First-principles data

## CuGePSe [R3m]
SevenNet-0 (machine-learned potential) results
frequency of the lowest Γ-point optical mode (negative values denote imaginary frequencies): 48.69 cm-1

## Li3AmBr6 [C2]
r2SCAN+rVV10 shifted to the HSE06 gap results
static index of refraction (electronic only): 1.82
high-frequency dielectric constant ε∞: 3.32
refractive index n (λ = 589 nm): 1.87
birefringence in the long-wavelength limit: 0.020
refractive-index anisotropy at 589 nm: 0.022
direct absorption onset at α = 1 μm⁻¹: 2.57 eV

## IrCuHgGa [I-4m2]
r2SCAN results
heat of formation: 0.1 eV atom⁻¹

## LaCo2Al9 [Cmc21]
r2SCAN results
density: 4.15 g/cm3
energy relative to the most stable decomposition products: 124 meV atom⁻¹
cohesive energy: 4.10 eV atom⁻¹
electronic density of states at the Fermi level N(EF): 0.37 per eV per atom

## Ti7Ni6 [R-3m], (10-11) surface, film 12.3 angstroms in thickness
PBEsol results
E_vac − EF: 4.0 eV

## C6H16Cl4N2Pb [P21/c]
r2SCAN+rVV10 results
Pugh ratio (K/G): 3.06
speed of sound (longitudinal): 3.26 km/s
speed of sound (transverse waves): 1.56 km/s
vm: 1.75 km/s
characteristic Debye temperature Θ: 229 K
theoretical minimum κL: 0.69 W/m·K

## Ba2HOBr [P3m1], at 300 K
r2SCAN+rVV10 results
cubic-to-harmonic force ratio in percent at classical thermal displacements: 21
percentage contribution of four-phonon processes to the scattering of heat-carrying phonons: 11
percentage contribution of tunneling to thermal conductivity: 2

## Mo2VReTe8 [Imm2]
MS-PBEl results
remark: doubtful: it includes the strain energy of another functional's geometry
heat of formation: -0.2 eV atom⁻¹

## MgMn4Si8O22 [P-1]
r2SCAN+U results
n-type DOS effective mass: 17 m_0
effective density of states in the conduction band at 300 K: 1.7e+21 cm⁻³
spacing of the two lowest conduction bands in the spin channel of the CBM: 0.09 eV
hole density-of-states effective mass: 15 m_0
valence band effective density of states Nv at 300 K: 1.5e+21 cm⁻³
energy separation to the next valence band of the same spin: 0.23 eV

## amorphous La46Hf40Sc14 oxide
r2SCAN+rVV10 results
remark: a learned potential made the glass; this method failed its lab check; its conductivities tend to be low
diffuson thermal conductivity (Allen-Feldman) at 300 K: 0.772 W/m·K
thermal diffusivity (300 K): 0.334 mm²/s

## ZrSn [Pnma]
r2SCAN results
DOS(EF) (with SOC): 0.20 per eV per atom

## Si2N2O(100) covered by rhombohedral LaAlO3(0001), lattice match 3
r2SCAN+rVV10 results
shortest distance across the interface: 1.62 Å

## Cu2MgS2 [P-3m1], electrons
HSE06 + spin-orbit coupling results
peak thermoelectric power factor per relaxation time at 600 K for a thermopower magnitude of 100 μV/K or more: 5.0 ×10¹⁰ W/(m K² s)
peak thermoelectric power factor per relaxation time at 900 K for a thermopower magnitude of 100 μV/K or more: 11 ×10¹⁰ W/(m K² s)

## Sr5Te2S2Se [C2/m]
PBEsol results
volume: 31 Å³/atom

## SrCaCo8Sn4 [I422]
SevenNet-0 (machine-learned potential) results
G_VRH: 19.99 GPa
VRH Young's modulus: 55.45 GPa
single-crystal elastic constant C11: 110.0 GPa
single-crystal elastic constant C12: 67.60 GPa
single-crystal elastic constant C13: 61.80 GPa
single-crystal elastic constant C33: 133.2 GPa

## FeIr5Al4 [P4/mmm]
r2SCAN results
average QTAIM charge of Fe: 0.84 e
average QTAIM charge of Ir: -2.00 e
average QTAIM charge of Al: 2.29 e

## Pr6Fe13Au [I4/mcm]
r2SCAN results
occupation n_5d per Pr atom: 2.5
occupied Pr 5d band center relative to the Fermi level: -1.47 eV
occupation n_3d per Fe atom: 6.7
occupied Fe 3d band center relative to the Fermi level: -2.54 eV
occupation n_5d per Au atom: 9.6
occupied Au 5d band center relative to the Fermi level: -4.72 eV

## Hf2IrAu [P4/mmm]
r2SCAN results
electric field gradient asymmetry η at the hafnium nucleus: 0.00

## rhombohedral bismuth telluride [R-3m]
r2SCAN, Reuss's bound, as under hydrostatic pressure results
compression modulus: 16 GPa
observed: bulk modulus 32.5 GPa (alpha, rhombohedral tetradymite)

## M'-yttrium tantalate
r2SCAN results
E_hull: 0.0 meV atom⁻¹
cohesive energy: 7.47 eV atom⁻¹
density: 7.53 g/cm3
formation energy E_f calculated with spin–orbit coupling (SOC): -3.561 eV atom⁻¹
observed: formation enthalpy -2067 kJ/mol (M' monoclinic, powder, 298 K, oxide melt solution calorimetry with literature oxide enthalpies); YTaO4 (M' monoclinic, P2/c): density 7.55 g/cm³ (lightly doped phosphor)

## Ca2MnBr6 [C2/m], atomically thin sheet, 1-layer-thick film
PBEsol+DMFT results
maximum dynamically screened moment of a d shell in the paramagnetic state: 4.879 μB
largest equal-time local magnetic moment of any d shell: 4.891 μB

## orthorhombic calcium zirconate, Zr-on-Ca antisite defect
r2SCAN with HSE06 band edges results
remark: further charges may be stable
zero-phonon line for hole capture in charge state +1: 4.92 eV
reorganisation energy λ for hole capture by a centre of charge +1: 1.04 eV
avg. phonon energy (h⁺ capture at q = +1): 61 meV
HR factor S, lower limit (h⁺ capture, charge state +1): 17.0
classical NMP hole-capture barrier (initial charge state +1): 3.64 eV
luminescence band maximum for radiative capture of a hole by the defect with charge +1: 3.88 eV

## famatinite (Cu3SbS4), Ta substitutional on Sb, site fraction 1/4
PET-MAD-S 1.6 (machine-learned potential) results
energy of substitution: -2.7 eV

## Y2Zr2N3 [C2/m], interstitial N (N_i) diffusion, path: the easiest
r2SCAN on a learned potential's paths results
migration energy: 1.19 eV